First-principles data

Formula	Space group	Case	measured	Theory	Result
LiYSe2	R-3m	-	-	DFT (PBEsol)	single-crystal elastic constant C13 23.33 GPa; single-crystal elastic constant C33 68.76 GPa; single-crystal elastic constant C44 22.06 GPa; Hill-averaged Poisson ratio 0.243; longitudinal wave velocity of the polycrystalline aggregate 4.191 km s⁻¹; v_t (polycrystal) 2.442 km s⁻¹
Zn4GeSiO8	P3m1	-	-	DFT (PBEsol)	single-crystal elastic constant C13 94.40 GPa; single-crystal elastic constant C33 321.1 GPa; single-crystal elastic constant C44 45.58 GPa; Hill-averaged Poisson ratio 0.397; longitudinal wave velocity of the polycrystalline aggregate 5.712 km s⁻¹; v_t (polycrystal) 2.363 km s⁻¹
TiHfCN	P4/mmm	-	TiHfCN (alloy, Fm-3m): Poisson's ratio = 0.21 (sound velocity)	DFT (PBEsol)	single-crystal elastic constant C13 107.2 GPa; single-crystal elastic constant C33 569.1 GPa; single-crystal elastic constant C44 173.6 GPa; Hill-averaged Poisson ratio 0.206; longitudinal wave velocity of the polycrystalline aggregate 7.487 km s⁻¹; v_t (polycrystal) 4.557 km s⁻¹
BeCdZnTe3	P3m1	-	-	DFT (PBEsol)	single-crystal elastic constant C13 30.41 GPa; single-crystal elastic constant C33 99.10 GPa; single-crystal elastic constant C44 19.16 GPa; Hill-averaged Poisson ratio 0.304; longitudinal wave velocity of the polycrystalline aggregate 3.716 km s⁻¹; v_t (polycrystal) 1.972 km s⁻¹
RbLuTe2	R-3m	-	-	DFT (PBEsol)	single-crystal elastic constant C13 19.44 GPa; single-crystal elastic constant C33 54.85 GPa; single-crystal elastic constant C44 21.09 GPa; Hill-averaged Poisson ratio 0.247; longitudinal wave velocity of the polycrystalline aggregate 3.024 km s⁻¹; v_t (polycrystal) 1.752 km s⁻¹
RhNiAl2	P4/mmm	-	-	DFT (PBE)	single-crystal elastic constant C13 148.6 GPa; single-crystal elastic constant C33 225.5 GPa; single-crystal elastic constant C44 112.0 GPa; Drude plasma energy ħω_p averaged over directions 5.198 eV; bare in-plane plasma frequency ω_p,ab 5.232 eV; Drude plasma energy ħω_p along the c axis 5.131 eV
TiAgAl	I4mm	-	-	DFT (PBEsol)	single-crystal elastic constant C13 96.63 GPa; single-crystal elastic constant C33 165.6 GPa; single-crystal elastic constant C44 85.81 GPa; Drude plasma energy ħω_p averaged over directions 3.746 eV; bare in-plane plasma frequency ω_p,ab 3.892 eV; Drude plasma energy ħω_p along the c axis 3.433 eV
TiNbSi	P3m1	-	-	DFT (r2SCAN)	single-crystal elastic constant C13 106.8 GPa; single-crystal elastic constant C33 226.9 GPa; single-crystal elastic constant C44 51.83 GPa; Drude plasma energy ħω_p averaged over directions 4.351 eV; bare in-plane plasma frequency ω_p,ab 4.674 eV; Drude plasma energy ħω_p along the c axis 3.619 eV
HfNbC2	P-3m1	-	-	DFT (PBEsol)	single-crystal elastic constant C13 110.2 GPa; single-crystal elastic constant C33 660.0 GPa; single-crystal elastic constant C44 114.0 GPa; Drude plasma energy ħω_p averaged over directions 4.644 eV; bare in-plane plasma frequency ω_p,ab 4.863 eV; Drude plasma energy ħω_p along the c axis 4.172 eV
InBN2	P-4m2	-	-	DFT (PBE)	single-crystal elastic constant C13 141.5 GPa; single-crystal elastic constant C33 407.4 GPa; single-crystal elastic constant C44 112.8 GPa; Hill-averaged Poisson ratio 0.273; longitudinal wave velocity of the polycrystalline aggregate 7.477 km s⁻¹; v_t (polycrystal) 4.180 km s⁻¹
TaNbW2	P4/mmm	-	-	DFT (PBEsol)	single-crystal elastic constant C13 186.2 GPa; single-crystal elastic constant C33 402.4 GPa; single-crystal elastic constant C44 72.15 GPa; Drude plasma energy ħω_p averaged over directions 8.189 eV; bare in-plane plasma frequency ω_p,ab 8.161 eV; Drude plasma energy ħω_p along the c axis 8.243 eV
GaAl2P2As	I-4m2	-	-	DFT (PBEsol)	single-crystal elastic constant C13 60.12 GPa; single-crystal elastic constant C33 123.0 GPa; single-crystal elastic constant C44 57.99 GPa; Hill-averaged Poisson ratio 0.264; estimated Vickers hardness (empirical correlation) 6.854 GPa; longitudinal wave velocity of the polycrystalline aggregate 6.441 km s⁻¹
WNb3	P4/mmm	-	-	DFT (PBEsol)	single-crystal elastic constant C13 159.5 GPa; single-crystal elastic constant C33 309.3 GPa; single-crystal elastic constant C44 32.82 GPa; Drude plasma energy ħω_p averaged over directions 8.305 eV; bare in-plane plasma frequency ω_p,ab 8.326 eV; Drude plasma energy ħω_p along the c axis 8.263 eV
HfMoCN	P3m1	-	-	DFT (PBEsol)	single-crystal elastic constant C13 119.6 GPa; single-crystal elastic constant C33 768.5 GPa; single-crystal elastic constant C44 151.4 GPa; Drude plasma energy ħω_p averaged over directions 3.526 eV; bare in-plane plasma frequency ω_p,ab 4.228 eV; Drude plasma energy ħω_p along the c axis 1.238 eV
AlBNSb	R3m	-	-	DFT (PBEsol)	single-crystal elastic constant C13 54.48 GPa; single-crystal elastic constant C33 258.7 GPa; single-crystal elastic constant C44 37.82 GPa; Hill-averaged Poisson ratio 0.284; longitudinal wave velocity of the polycrystalline aggregate 6.218 km s⁻¹; v_t (polycrystal) 3.415 km s⁻¹
NiAs-type scandium monotelluride	-	-	-	DFT (r2SCAN)	single-crystal elastic constant C13 61.14 GPa; single-crystal elastic constant C33 110.5 GPa; single-crystal elastic constant C44 62.66 GPa; Hill-averaged Poisson ratio 0.270; longitudinal wave velocity of the polycrystalline aggregate 4.534 km s⁻¹; v_t (polycrystal) 2.546 km s⁻¹
PtHg2	P4/mmm	-	-	DFT (PBEsol)	single-crystal elastic constant C13 91.92 GPa; single-crystal elastic constant C33 213.1 GPa; single-crystal elastic constant C44 34.64 GPa; Hill-averaged Poisson ratio 0.365; longitudinal wave velocity of the polycrystalline aggregate 3.144 km s⁻¹; v_t (polycrystal) 1.449 km s⁻¹
magnesium germanium nitride	R-3m	-	-	DFT (PBEsol)	single-crystal elastic constant C13 54.92 GPa; single-crystal elastic constant C33 435.6 GPa; single-crystal elastic constant C44 131.4 GPa; Hill-averaged Poisson ratio 0.194; longitudinal wave velocity of the polycrystalline aggregate 8.571 km s⁻¹; v_t (polycrystal) 5.279 km s⁻¹
α-hafnium metal	-	-	C13 = 66.1 GPa (single crystal, 298 K), C33 = 196.9 GPa (hcp, single crystal, 298 K, contains 4.1 mass% Zr), C44 = 55.7 GPa (single crystal, 300 K), Poisson's ratio = 0.26 (hcp), longitudinal speed of sound = 3.67 km/s (298 K), transverse speed of sound = 2000 m/s (hcp)	DFT (PBEsol)	single-crystal elastic constant C13 74.27 GPa; single-crystal elastic constant C33 205.7 GPa; single-crystal elastic constant C44 51.33 GPa; Hill-averaged Poisson ratio 0.292; longitudinal wave velocity of the polycrystalline aggregate 3.707 km s⁻¹; v_t (polycrystal) 2.010 km s⁻¹
CsAu3S2	P-3m1	-	-	DFT (PBEsol)	single-crystal elastic constant C13 8.82 GPa; single-crystal elastic constant C33 10.60 GPa; single-crystal elastic constant C44 7.68 GPa; Hill-averaged Poisson ratio 0.297; longitudinal wave velocity of the polycrystalline aggregate 1.582 km s⁻¹; v_t (polycrystal) 0.850 km s⁻¹
titanium monoaluminide	P-3m1	-	TiAl (γ, P4/mmm): Poisson's ratio = 0.238	DFT (PBEsol)	single-crystal elastic constant C13 61.18 GPa; single-crystal elastic constant C33 239.3 GPa; single-crystal elastic constant C44 73.37 GPa; Hill-averaged Poisson ratio 0.257; longitudinal wave velocity of the polycrystalline aggregate 7.123 km s⁻¹; v_t (polycrystal) 4.076 km s⁻¹
CsPbClBr2	P4/mmm	-	-	DFT (LDA)	single-crystal elastic constant C13 8.22 GPa; single-crystal elastic constant C33 67.56 GPa; single-crystal elastic constant C44 4.31 GPa
SiC	P-6m2	-	SiC (6H, P63mc): Poisson's ratio = 0.17; SiC (phase not stated): longitudinal speed of sound = 12.5 km/s (macroscopically isotropic), transverse speed of sound = 7485 m/s (ceramic)	DFT (PBEsol)	single-crystal elastic constant C13 33.26 GPa; single-crystal elastic constant C33 532.5 GPa; single-crystal elastic constant C44 102.8 GPa; Hill-averaged Poisson ratio 0.187; longitudinal wave velocity of the polycrystalline aggregate 11.60 km s⁻¹; v_t (polycrystal) 7.193 km s⁻¹
hcp Sc	P63/mmc	-	C13 = 29.4 GPa (α, close-packed hexagonal, single crystal, 300 K), C33 = 107 GPa (single crystal), C44 = 27.5 GPa (single crystal, 300 K), Poisson's ratio = 0.279 (polycrystal, 295 K), longitudinal speed of sound = 5.57 km/s (polycrystal, transducer transit time), transverse speed of sound = 3.07 km/s (polycrystal, transducer transit time)	DFT (PBEsol)	single-crystal elastic constant C13 29.67 GPa; single-crystal elastic constant C33 105.7 GPa; single-crystal elastic constant C44 32.51 GPa; Hill-averaged Poisson ratio 0.250; longitudinal wave velocity of the polycrystalline aggregate 5.717 km s⁻¹; v_t (polycrystal) 3.301 km s⁻¹
PdHg2	P4/mmm	-	-	DFT (LDA)	single-crystal elastic constant C13 96.63 GPa; single-crystal elastic constant C33 173.4 GPa; single-crystal elastic constant C44 43.83 GPa; Hill-averaged Poisson ratio 0.369; longitudinal wave velocity of the polycrystalline aggregate 3.236 km s⁻¹; v_t (polycrystal) 1.474 km s⁻¹
In2AlP2As	I-4m2	-	-	DFT (PBEsol)	single-crystal elastic constant C13 54.04 GPa; single-crystal elastic constant C33 95.25 GPa; single-crystal elastic constant C44 43.39 GPa; Hill-averaged Poisson ratio 0.291; estimated Vickers hardness (empirical correlation) 5.044 GPa; longitudinal wave velocity of the polycrystalline aggregate 5.047 km s⁻¹
BeHgS2	R3m	+1.2% [0001] uniaxial strain	-	DFT (PBEsol)	single-crystal elastic constant C13 49.85 GPa; single-crystal elastic constant C33 172.1 GPa; single-crystal elastic constant C44 30.16 GPa; strain energy E_s 1.111 meV per atom; uniaxial tensile stress (negative in compression) 1.609 GPa; Hill-averaged Poisson ratio 0.311
HfZrCAs	P4/mmm	-	-	DFT (r2SCAN)	single-crystal elastic constant C13 57.86 GPa; single-crystal elastic constant C33 384.4 GPa; single-crystal elastic constant C44 81.56 GPa; Hill-averaged Poisson ratio 0.230; longitudinal wave velocity of the polycrystalline aggregate 5.910 km s⁻¹; v_t (polycrystal) 3.499 km s⁻¹
TiMoN2	P-6m2	-	-	DFT (PBEsol)	single-crystal elastic constant C13 146.2 GPa; single-crystal elastic constant C33 766.0 GPa; single-crystal elastic constant C44 223.1 GPa; Drude plasma energy ħω_p averaged over directions 2.182 eV; bare in-plane plasma frequency ω_p,ab 2.479 eV; direction-averaged ρλ 25.63 10⁻¹⁶ Ω m²
IrCuAl2	P4/mmm	-	-	DFT (PBEsol)	single-crystal elastic constant C13 152.6 GPa; single-crystal elastic constant C33 219.6 GPa; single-crystal elastic constant C44 118.8 GPa; Hill-averaged Poisson ratio 0.302; longitudinal wave velocity of the polycrystalline aggregate 5.455 km s⁻¹; v_t (polycrystal) 2.906 km s⁻¹
PtGeO2	R-3m	-	-	DFT (PBEsol)	single-crystal elastic constant C13 143.3 GPa; single-crystal elastic constant C33 440.5 GPa; single-crystal elastic constant C44 34.48 GPa; Hill-averaged Poisson ratio 0.374; longitudinal wave velocity of the polycrystalline aggregate 4.692 km s⁻¹; v_t (polycrystal) 2.105 km s⁻¹
TiAgPt2	P-6m2	-	-	DFT (PBEsol)	single-crystal elastic constant C13 134.6 GPa; single-crystal elastic constant C33 291.2 GPa; single-crystal elastic constant C44 38.73 GPa; Drude plasma energy ħω_p averaged over directions 5.984 eV; bare in-plane plasma frequency ω_p,ab 7.096 eV; Drude plasma energy ħω_p along the c axis 2.590 eV